Calculated properties

| Compound | Space group | System | Method | Computed E_gap [eV] | experiment |
|---|---|---|---|---|---|
| MgZnO2 | P-6m2 | +2% biaxial strain in the (0001) plane, other dimensions held | HSE06@PBE | 2.8 | MgZnO2 (alloy, P63mc): band gap 4.5 eV (film) |
| HfTaN3 | Pmm2 | - | HSE06 | 0.0 | - |
| LiGe2N3 | Imm2, #44 | - | HSE06 | 3.2 | LiGe2N3 (Cmc21): band gap 3.9 eV (powder, diffuse reflectance) |
| ilmenite-type MnGeO3 | R-3, #148 | - | r2SCAN+U | 2.6 | - |
| Sr2Sb2O2Se3 | C2/m | - | PBE | 0.7 | Sr2Sb2O2Se3 (P21/c): band gap 1.72 eV (powder, diffuse reflectance) |
| half-Heusler LiAlSi | - | -2% (110) biaxial strain | PBEsol+D3(BJ) | 0.0 | - |
| CrIr | P4/mmm, #123 | - | PBE | 0.0 | - |
| K4Sr2As2O | I4/mmm, #139 | - | HSE06 | 1.8 | - |